* trigonal PtAs2O6 (2-1-11) surface [P-31m, No. 162]: r2SCAN work function Φ 5.68 eV
* hexagonal Ti2Sn [P6_3/mmc, No. 194]: r2SCAN volume per atom 18.2 Å^3/atom; vs experiment: volume = 17.81 Å³/atom (diffraction)